## WMo2O8 in P-3m1
PBEsol+DMFT results
γ: 7.73 mJ/(mol K²)

## Ni5PbSi in P4/mmm, lattice fixed to that of Ni5GeSi
PBEsol+DMFT results
γ: 3.787 mJ/(mol K²)

## silicon lanthanum oxynitride glass (Si0.81La0.19O1.482N0.282)
r2SCAN+rVV10 results
remark: a learned potential made the glass
phonon contribution to the entropy at 300 K: 1.86 k_B per atom
zero-point energy: 96.8 meV atom⁻¹

## Sc2Fe3Ru in P6_3/mmc
r²SCAN results
convex hull distance ΔE_hull: 21 meV atom⁻¹
atomization energy per atom: 4.98 eV/atom
D(EF): 0.44 per eV per atom
γ_band: 6.18 mJ/(mol K²)
D_calc: 6.56 g/cc

## CaIn4 in Imma
r²SCAN results
atomization energy per atom: 2.66 eV/atom
D(EF): 0.44 per eV per atom
γ_band: 5.15 mJ/(mol K²)
D_calc: 6.37 g/cc

## Ag2SnSiTe4 in Fmm2
r2SCAN+rVV10 results
constant-volume heat capacity at 50 K: 106.4 J/(mol K)
constant-volume heat capacity at 100 K: 154.4 J/(mol K)
constant-volume heat capacity at 200 K: 183.2 J/(mol K)
constant-volume heat capacity at 298 K: 191.2 J/(mol K)
constant-volume heat capacity at 600 K: 197.6 J/(mol K)
constant-volume heat capacity at 1000 K: 198.4 J/(mol K)

## GdPd3As2 in C2/m
r²SCAN results
convex hull distance ΔE_hull: 0.0 meV atom⁻¹
atomization energy per atom: 4.52 eV/atom
D(EF): 0.43 per eV per atom
γ_band: 6.00 mJ/(mol K²)
D_calc: 9.69 g/cc

## BaAs2P in C2/m
GGA-PBEsol results
lowest optical-branch frequency at the BZ center (negative for an imaginary mode): 52.72 cm^-1
directionally averaged linear coefficient of thermal expansion (CTE) at 300 K: 13.00 ×10⁻⁶ K⁻¹
Grüneisen constant γ at 300 K: 1.110
heat capacity Cp at 300 K: 94.52 J/(mol K)
entropy S at T = 298.15 K: 148.68 J/(mol K)

## WCo3Al2 in P4/mmm
r²SCAN results
convex hull distance ΔE_hull: 48 meV atom⁻¹
atomization energy per atom: 5.20 eV/atom
D(EF): 0.36 per eV per atom
γ_band: 5.04 mJ/(mol K²)
D_calc: 9.53 g/cc
formation energy with SOC: -0.305 eV/atom

## RhPtSn2 in P-3m1
r²SCAN results
convex hull distance ΔE_hull: 0.0 meV atom⁻¹
atomization energy per atom: 4.98 eV/atom
D(EF): 0.38 per eV per atom
γ_band: 3.56 mJ/(mol K²)
D_calc: 11.32 g/cc
formation energy with SOC: -0.544 eV/atom

## ScHf2Ni4Ge2Si2 in Immm
r²SCAN results
convex hull distance ΔE_hull: 0.0 meV atom⁻¹
atomization energy per atom: 5.60 eV/atom
D(EF): 0.57 per eV per atom
γ_band: 14.6 mJ/(mol K²)
D_calc: 8.83 g/cc
formation energy with SOC: -0.836 eV/atom

## Ti4CrN4 in I4/m
PBEsol+DMFT results
γ: 14.355 mJ/(mol K²)

## Fe2RhPd in P4/mmm
r²SCAN results
convex hull distance ΔE_hull: 67 meV atom⁻¹
atomization energy per atom: 4.85 eV/atom
D(EF): 0.77 per eV per atom
γ_band: 7.24 mJ/(mol K²)
D_calc: 9.78 g/cc

## NbRu2Zn in P4/mmm
r²SCAN results
convex hull distance ΔE_hull: 0.0 meV atom⁻¹
atomization energy per atom: 5.45 eV/atom
D(EF): 0.42 per eV per atom
γ_band: 4.00 mJ/(mol K²)
D_calc: 10.29 g/cc

## Zr2Ni4GaSb in P-3m1, +1% axial strain in the [1-100] direction
PBEsol+DMFT results
γ: 12.432 mJ/(mol K²)

## La15Y4Sc in P4/mmm
r²SCAN results
convex hull distance ΔE_hull: 8 meV atom⁻¹
atomization energy per atom: 3.97 eV/atom
D(EF): 0.86 per eV per atom
γ_band: 40.4 mJ/(mol K²)
D_calc: 5.61 g/cc

## Heusler TiCu2In in Fm-3m
GGA-PBEsol results
lowest optical-branch frequency at the BZ center (negative for an imaginary mode): 137.5 cm^-1
directionally averaged linear coefficient of thermal expansion (CTE) at 300 K: 13.13 ×10⁻⁶ K⁻¹
Grüneisen constant γ at 300 K: 1.959
heat capacity Cp at 300 K: 98.32 J/(mol K)
entropy S at T = 298.15 K: 142.08 J/(mol K)

## BaZn2Sb2 in Pnma
r2SCAN, harmonic, at constant volume results
molar heat capacity at constant volume at 298 K (harmonic, r²SCAN): 121.5 J/(mol K)

## Ba2NiZn6 in P-3m1
r²SCAN results
convex hull distance ΔE_hull: 136 meV atom⁻¹
atomization energy per atom: 2.06 eV/atom
D(EF): 0.52 per eV per atom
γ_band: 11.16 mJ/(mol K²)
D_calc: 5.70 g/cc

## CaMgGe2 in Pnma
r²SCAN results
convex hull distance ΔE_hull: 72 meV atom⁻¹
atomization energy per atom: 3.35 eV/atom
D(EF): 0.46 per eV per atom
γ_band: 4.28 mJ/(mol K²)
D_calc: 3.92 g/cc

## La3Ni4In4 in Immm
r²SCAN results
convex hull distance ΔE_hull: 72 meV atom⁻¹
atomization energy per atom: 4.06 eV/atom
D(EF): 0.55 per eV per atom
γ_band: 14.2 mJ/(mol K²)
D_calc: 7.88 g/cc

## Hf2WSi2 in P4/mbm, element: Hf
r2SCAN, harmonic results
band-edge frequency ratio f_upper/f_lower of the first phononic bandgap calculated with r2SCAN (1 if no gap exists): 1.89
zero-point energy (r2SCAN): 42.3 meV atom⁻¹
harmonic vibrational entropy at 298 K from r2SCAN: 142.0 J/(mol K)
hafnium phonon band centre ωav (r2SCAN): 133 cm^-1
r²SCAN average force constant of hafnium: 215 N/m
square root of the one-axis MSD of hafnium atoms at 0 K calculated with the r²SCAN functional: 0.0282 Å

## NiAs-type magnesium selenide (MgSe) in P6_3/mmc
GGA-PBEsol results
lowest optical-branch frequency at the BZ center (negative for an imaginary mode): 125.1 cm^-1
directionally averaged linear coefficient of thermal expansion (CTE) at 300 K: 16.14 ×10⁻⁶ K⁻¹
in-plane (⊥ c) coefficient of linear thermal expansion at 300 K: 14.61 ×10⁻⁶ K⁻¹
linear thermal expansivity along c at 300 K: 19.21 ×10⁻⁶ K⁻¹
Grüneisen constant γ at 300 K: 1.633
heat capacity Cp at 300 K: 47.92 J/(mol K)
measured: MgSe (rock salt, Fm-3m): heat capacity 47.98 J/(mol K) (298 K)

## Mg3Ag6Ga in P2_1/m
r²SCAN results
convex hull distance ΔE_hull: 17 meV atom⁻¹
atomization energy per atom: 2.65 eV/atom
D(EF): 0.26 per eV per atom
γ_band: 6.2 mJ/(mol K²)
D_calc: 7.48 g/cc

## amorphous Hf45Si34Al11Y10 oxide
r2SCAN+rVV10 results
remark: a learned potential made the glass
phonon contribution to the entropy at 300 K: 2.12 k_B per atom
zero-point energy: 81.9 meV atom⁻¹

## GdZnSi in P-6m2
a learned potential, harmonic, on a structure that the potential relaxed and DFT didn't results
MLIP ratio of the top to the bottom of the first phonon gap (1 if gapless): 1.52
zero-point energy from a machine-learned potential: 33.4 meV atom⁻¹
S_vib (298 K, MLIP): 99.9 J/(mol K)

## AgAuIn2O4 in P-6m2
r²SCAN results
convex hull distance ΔE_hull: 19 meV atom⁻¹
atomization energy per atom: 4.01 eV/atom
D(EF): 0.02 per eV per atom
γ_band: 0.48 mJ/(mol K²)
D_calc: 8.42 g/cc
formation energy with SOC: -1.200 eV/atom

## Nb6Mo5Ru in Immm
r²SCAN results
convex hull distance ΔE_hull: 0.0 meV atom⁻¹
atomization energy per atom: 6.28 eV/atom
D(EF): 0.55 per eV per atom
γ_band: 15.6 mJ/(mol K²)
D_calc: 9.53 g/cc

## Zr6Co7Al16 in Fm-3m
r²SCAN results
convex hull distance ΔE_hull: 4 meV atom⁻¹
atomization energy per atom: 4.87 eV/atom
D(EF): 0.46 per eV per atom
γ_band: 31.3 mJ/(mol K²)
D_calc: 5.34 g/cc

## HfCo4Cu in F-43m
r²SCAN results
convex hull distance ΔE_hull: 57 meV atom⁻¹
atomization energy per atom: 4.97 eV/atom
D(EF): 1.02 per eV per atom
γ_band: 14.40 mJ/(mol K²)
D_calc: 10.51 g/cc
formation energy with SOC: -0.116 eV/atom

## tetragonal AGS (AgGaS2)
r²SCAN results
V(300 K): 21.70 Å3/atom
mass density at 300 K: 4.62 g/cc
bulk modulus K0 in the static approximation: 68 GPa
modulus of hydrostatic compression at a temperature of 0 K: 67 GPa
modulus of hydrostatic compression at a temperature of 300 K: 66 GPa
Cp(300 K): 91.6 J/(mol K)
measured: volume 21.30 Å³/atom (diffraction), density 4.58 g/cm³, bulk modulus 66.8 GPa, heat capacity 97.6 J/(mol K) (292 K)

## YRu2P2 in I4/mmm
r²SCAN results
vibrational entropy S_vib at T = 50 K: 7.5 J/(mol K)
vibrational entropy S_vib at T = 100 K: 34.5 J/(mol K)
vibrational entropy S_vib at T = 200 K: 89.0 J/(mol K)
vibrational entropy S_vib at T = 298 K: 131.0 J/(mol K)
vibrational entropy S_vib at T = 600 K: 212.5 J/(mol K)
vibrational entropy S_vib at T = 1000 K: 275.0 J/(mol K)